First-principles data

| Compound | Symmetry | System | Functional | Remark | Result | observed |
|---|---|---|---|---|---|---|
| Fe2Co3Si (iron cobalt silicide) | P-3m1 | - | HSEsol | - | net magnetic moment 1.83 μB/atom | - |
| RbMnPO4 | P2_1 | - | r²SCAN+U | - | net magnetic moment 0.00 μB/atom | - |
| HfZrO | P3m1 | - | hybrid DFT (HSE06) | - | lowest optical phonon at the zone centre (negative if imaginary) 114.6 cm⁻¹ | - |
| In3Te2 (indium telluride) | R-3m | - | DFT (r2SCAN) | - | root-mean-square Fermi velocity 8.41 10⁵ m/s; plasma frequency along a 4.73 eV; plasma frequency along b 4.73 eV; plasma frequency along c 3.47 eV | - |
| Li3Ag4CuCd4In8S20 | I-4 | - | DFT (r2SCAN) | - | shear modulus 17 GPa; Young's modulus 45 GPa | - |
| intermetallic Ta5GaSn2 | I4/mcm | (110) surface | DFT (r2SCAN) | - | surface energy 1.90 J/m2 | - |
| AuInZrS3 (gold indium zirconium sulfide) | Cmcm | - | DFT (r2SCAN) | - | energy above hull 105 meV/atom; cohesive energy 4.43 eV/atom; density 6.05 g/cm³; formation energy with spin-orbit coupling -1.032 eV/atom | - |
| cubic SrS(100) on a hexagonal SrAs(10-10) substrate | - | - | r²SCAN+rVV10 | - | work of separation 0.71 J/m²; shortest distance across 3.06 Å; interface dipole -0.24 eV | - |
| YNiSi (yttrium nickel silicide) | I4_1md | - | DFT (r2SCAN) | - | colour CIELAB (L*) 81; colour CIELAB (a*) -4; colour CIELAB (b*) 19; colour CIELAB (C*) 19 | - |
| AgAuCuNbTe4 | P222 | - | PET-MAD-S 1.6 (machine-learned potential) | - | lowest optical phonon at the zone centre (negative if imaginary) 37.11 cm⁻¹ | - |
| tetragonal WSi2(001) on an orthorhombic Cu2MgSiSe4(010) substrate | - | - | r²SCAN+rVV10 | this method failed a lab check: work of separation | work of separation 1.03 J/m² | - |
| Sc2CrTeO8 | Cmmm | - | DFT (r2SCAN) | without LO-TO splitting | highest zone-center phonon frequency 787 cm-1 | - |
| intermetallic ScMgPt2Ga4 | Amm2 | - | DFT (r2SCAN) | - | states at the Fermi level 0.34 per eV per atom | - |
| SrMnCl5 (strontium manganese chloride) | C2/c | - | r²SCAN+U+rVV10 | - | net magnetic moment 0.00 μB/atom | - |
| KTaVO5 (potassium tantalum vanadium oxide) | C2/c | - | r²SCAN+U | - | net magnetic moment 0.00 μB/atom | - |
| BiInO3 (bismuth indium oxide) | Pna2_1 | -1.6% uniaxial strain along [010] | DFT-PBEsol | - | volume 13.9 Å³/atom | unstrained BiInO3 (Pna21): volume = 13.99 Å³/atom (diffraction) |
| LiTlIrF6 (lithium thallium iridium fluoride) | C2/c | - | DFT (r2SCAN) | - | formation energy -2.12 eV/atom | - |
| NbV7B8 (niobium vanadium boride) | C2 | +3% biaxial strain in the (001) plane | DFT (r2SCAN) | - | longest distance from Nb to its first shell of neighbours 2.464 Å; strain normal to the (001) plane -0.898 % | - |
| Bi3SbSe6 | P2_1/m | - | r²SCAN+rVV10 | - | layer ionisation energy 5.29 eV; layer electron affinity 4.12 eV; layer thickness between outermost nuclei 10.62 Å; layer spacing in the crystal 11.60 Å; shortest contact between layers 3.32 Å | - |
| intermetallic MgRh3 | I4/mmm | - | DFT (r2SCAN) | - | nearest neighbours (Mg–Rh) 2.71 Å; nearest neighbours (Rh–Rh) 2.71 Å | - |
| intermetallic YScPt2Ga4 | Amm2 | (001) surface, Y-terminated, with 2 Ga beneath | DFT (r2SCAN) | - | work function 3.22 eV | - |
| TaNbSi (tantalum niobium silicide) | Fmmm | - | DFT (r2SCAN) | metallic, and in good metals electrons carry most of the heat | electronic thermal conductivity by Wiedemann Franz at 300 K 18 W/(m K); bulk over shear modulus 1.85; longitudinal sound speed 5.98 km/s; transverse sound speed 3.35 km/s; mean sound speed 3.73 km/s; Debye temperature 440 K; minimum lattice thermal conductivity 1.1 W/(m K) | - |
| SrPdCuSb2 (strontium palladium copper antimonide) | P4/nmm | - | DFT (r2SCAN) | - | electrons per atom (filled shells, Sb 5p) 3.9; band centre from the Fermi level (filled shells, Sb 5p) -3.22 eV | - |
| ZrP2O7 | Pnnm | - | DFT (r2SCAN) | - | electron density of states mass 0.96 m_e; effective density of conduction states at 300 K 2.4e+19 per cm³; distance to the next conduction band 0.13 eV; hole mass 2.7 m_e; hole density of states mass 3.2 m_e; effective density of valence states at 300 K 1.4e+20 per cm³ | - |